C₁₅H₁₀O₂ [P1̄] by HSE06+D3 → volume 10 Å³ per atom; vs expt.: volume = 9.78 Å³/atom (296 K, diffraction)
Cd5Hg3S8 [P3m1] by GGA-PBEsol (remark: doubtful: the gap is so narrow that the bands may be inverted) → hole mass (harmonic mean over directions) 0.158 m_e
Zn₃Cd₂MgTe₆ [Cm], -2.25% (010) biaxial strain by GW (G₀W₀@r2SCAN) → computed band gap 2.1 eV
Nb6InSb [Pm-3] by r²SCAN → density 8.87 g/cm³, energy above competing phases 21 meV/atom, cohesive energy 5.65 eV/atom, states at Fermi level 1.23 per eV per atom
KBSiS₄ [I4̄] by GGA-PBEsol → lowest optical phonon at the zone centre (negative if imaginary) 70.24 cm⁻¹, mean electronic relative permittivity 4.987, long-wavelength refractive index (mean over directions) 2.233, birefringence (extraordinary less ordinary index) -0.059
C₅H₉NO₂PbS [P2₁] by r2SCAN+rVV10 → electron mass (at 3° from a) 0.92 m_e, electron mass (along b) 1.7 m_e, electron mass (at 3° from the normal to the ab plane) 7.6 m_e
Li16Nb2ON8 [R-3] by HSE06 → electronic permittivity 4.34, refractive index 2.08, birefringence 0.016, reflectance below the gap 0.123, electronic polarisability 32.4 Å³ per formula unit
EuMg₂As₂ [P3̄m1] by r²SCAN → lowest optical phonon at the zone centre (negative if imaginary) 99.53 cm⁻¹
MnYNaBr₆ [P3̄1c] by r2SCAN+U+rVV10 → mean spins with what they induce (Mn) 5 μB
NaLuSe₂O₈ [C2/m] by r²SCAN → field gradient Vzz (Na) -0.98 ×10²¹ V/m², field gradient's asymmetry (Na) 0.43, quadrupole coupling size (Na) 2.46 MHz, highest NQR line (Na) 1.27 MHz, field gradient Vzz (Lu) -7.57 ×10²¹ V/m², field gradient's asymmetry (Lu) 0.04
zinc-blende GaAs [F-43m], B on Ga's site next to Ga on As's site by HSE06 (remark: B_Ga–Ga_As can rearrange into a lower defect) → net spin moment (charge +1) 1 μB, net spin moment (charge -1) 1 μB
Cu₃Pt₆WMo₂ [Cmmm], -2% (001) biaxial strain by PET-OMat-S (machine-learned potential) → volume 14 Å³ per atom
TlVO(SO4)2 [P212121] by r²SCAN → mean Bader charge (Tl) 0.91 e, mean Bader charge (V) 2.35 e, mean Bader charge (S) 4.07 e, mean Bader charge (O) -1.27 e
Mg₁₂Ba₂Ge₇ [P3̄] by r2SCAN shifted to the HSE06 gap → refractive index at 589 nm (across c) 5.18, refractive index at 589 nm (along c) 5.19
CoCu [P-3m1] by PET-OMat-S (machine-learned potential) → elastic constant C11 287.0 GPa, elastic constant C12 118.7 GPa, elastic constant C13 82.54 GPa, elastic constant C33 350.7 GPa, elastic constant C44 33.87 GPa
In₈IrCe₂ [P4/mmm], (001) face, terminated by 2 In over CeIn by r²SCAN → work function 4.2 eV
V₂₆Nb₁₃C₂₆O [R3], nonmagnetic calculation by r²SCAN → volume 11 Å³ per atom
Eu₂LiGe₃ [Pnnm] by r²SCAN → electrons per atom (filled shells, Ge 4p) 2.9, band centre from the Fermi level (filled shells, Ge 4p) -2.39 eV
SnBeAg₂S₄ [I4̄], n-type carriers by HSE06 + SOC → highest power factor over relaxation time (with a coefficient of at least 100 microvolt per K, 600 K) 5.1 ×10¹⁰ W/(m K² s), highest power factor over relaxation time (with a coefficient of at least 100 microvolt per K, 900 K) 9.4 ×10¹⁰ W/(m K² s)
C₆H₄Cl₂N₂NiO [P2/c] by r2SCAN+rVV10 and HSE06 → strongest infrared line 752 cm-1, strongest infrared line's intensity 176 km/mol, total infrared intensity 1034 km/mol, highest polar longitudinal frequency 3227 cm-1
CSb7 [P-3m1] by r2SCAN+rVV10 → formation energy 0.0 eV per atom
CsCl-type CsCl, Cl vacancy (V(Cl)) diffusion, q = +1 by RPA+ on HSE06's orbitals (remark: not checked against measurements) → migration barrier (one hop, over the shortest distance, 4.14 Å) 0.35 eV
Gd2S3-type Y₂O₃, Mg(Y), on the 4c site with fractional coordinates (0.18, 0.25, 0.2) by r2SCAN with HSE06 band edges → zero phonon line (electron capture at charge 0) 3.49 eV, relaxation energy (electron capture at charge 0) 1.39 eV, mean phonon energy (electron capture at charge 0) 58 meV, lower bound on the Huang Rhys factor (electron capture at charge 0) 23.8, classical barrier to nonradiative capture (electron capture at charge 0) 0.80 eV, emission peak if radiative (electron capture at charge 0) 2.10 eV
NpMnCsS₃ [P2₁/m] by r2SCAN+rVV10 → hole mass (along b) 0.29 m_e, hole mass (along a) 18 m_e
AgZrSi [P6̄m2] by r²SCAN → electrons per atom (filled shells, Zr 4d) 3.3, band centre from the Fermi level (filled shells, Zr 4d) -2.43 eV, electrons per atom (filled shells, Ag 4d) 9.7, band centre from the Fermi level (filled shells, Ag 4d) -6.19 eV, electrons per atom (filled shells, Si 3p) 3.1, band centre from the Fermi level (filled shells, Si 3p) -3.68 eV
La₆PTe₃S₂ [C2/m] by r2SCAN+rVV10 → reflectance (450 nm) 22 %, reflectance (550 nm) 15 %, reflectance (633 nm) 14 %, reflectance (650 nm) 19 %
Sn₂ZnY [P4/nmm], dilute solid solution of niobium by r²SCAN (remark: it replaces Y; with a chemical potential of -1.97 eV for the replaced atom) → heat of solution from its element 0.27 eV
LiZnSn [F-43m] by HSE06 → computed band gap 0.0 eV
Al₂ZnPt [Cmcm] by r²SCAN → unscreened plasma energy of free electrons 5.36 eV, least unscreened plasma energy over polarisations 4.85 eV, lowest plasmon 17.69 eV, plasmonic quality −ε1/ε2 at 633 nm 0.14, sunlight absorbed by an opaque piece 40 %, daylight through a 10 nm film 23 %
BeCu2SnSeS3 [P1], at 5 GPa by r2SCAN0 → computed band gap 2.8 eV
Fe₂BaSe₃ [Pnma] by RPBE → spin moment of Fe 2.99 μB; vs expt.: ordered moment = 2.8 μB (orthorhombic Pnma, powder, for Fe, neutron scattering)
crystalline Zr₃AlC₄ gate on HfSiO₄, with 7 interfacial O atoms per nm² by r²SCAN (remark: a learned potential made the glass) → work function of the parted electrode 4.563 eV